Computed values

BLYP run on La₃ScO₆ (R3̄, No. 148), ε_biax = -1.5% in the (112̄0) plane finished: calculated min. direct gap = 4.108 eV
DFT (LDA) run on LuBi₂O₄Br (P4/mmm, No. 123) finished: calculated min. direct gap = 1.559 eV
HSE06@PBE run on MgZnO₂ (P4/mmm, No. 123), strained +4.5% in shear between [001] and [100] finished: calculated min. direct gap = 4.400 eV [measured: MgZnO2 (alloy, P63mc): band gap = 4.5 eV (film)]
DFT (r2SCAN) run on KAgC₂ (P4/mmm, No. 123) finished: V/N = 23.9 Å3/atom
DFT (PBEsol) run on Zr₃N₂ (Fddd, No. 70) finished: average linear CTE at 300 K from full quasi-harmonic PBEsol calculations = 5.9 10⁻⁶/K, proportion of the expansion from γ > 0 modes offset by γ < 0 modes at 300 K in PBEsol = 0.0 %
GFN1-xTB (tight binding) run on Al₂GaP₂As (I4̄m2, No. 119) finished: lowest zone-center optical phonon frequency (negative if imaginary) = 78.27 cm^-1
DFT (r2SCAN) run on Li₃AlN₂ (Pn3̄m, No. 224) finished: bulk modulus = 133 GPa
DFT (PBEsol) run on BeCdSSe (P3m1), -2.4% biaxial strain in the (0001) plane finished: unit-cell parameter a = 3.707 Å, cell parameter along the c axis = 6.664 Å, mass per unit volume = 4.868 g/cc, avg. NN distance rNN = 2.270 Å, smallest first-neighbour distance of beryllium = 2.191 Å, distance from Be to its farthest first-shell neighbor = 2.224 Å
DFT (r2SCAN) run on monoclinic wolframite ScNbO₄ finished: mass per unit volume = 4.80 g/cc, energy above the convex hull of competing phases = -54 meV/atom, cohesion energy = 6.98 eV/atom
DFT (r2SCAN) run on LiIr₃ (P6₃/mmc, No. 194) finished: site magnetic moment (max.) = 0.38 Bohr magnetons, magnetic polarization J = 0.26 T, magnitude of the spin polarisation P at the Fermi energy = 31 %, min(E_non-FM) − EFM = 4 meV per magnetic atom
DFT (PBEsol) run on NbTiMo2 (Cmmm) finished: density of states within about 0.2 eV of the Fermi energy = 1.042 states/eV per atom, average electron speed at the Fermi level = 3.953 10⁵ m/s, Voigt–Reuss–Hill shear modulus = 68.44 GPa, Hill Young's modulus EH = 185.1 GPa, intraband plasma frequency ωp (isotropic average) = 6.721 eV, directionally averaged resistivity–mean free path product = 6.287 10⁻¹⁶ Ω m²
Boltzmann equation in r²SCAN run on Tb₃ONSe₂ (C2/m, No. 12) finished: r2SCAN BTE coherent share of κ_lat at 300 K = 3 %, r2SCAN BTE lattice thermal conductivity at 300 K, averaged over x, y and z = 4.47 W/(m·K), κph anisotropy (most conductive over least conductive direction) at T = 300 K in r2SCAN = 2.1, lattice thermal conductivity along the least conductive direction at 300 K (r2SCAN) = 3.16 W/(m·K), r2SCAN average phonon linewidth-to-frequency ratio at 300 K = 1.0 %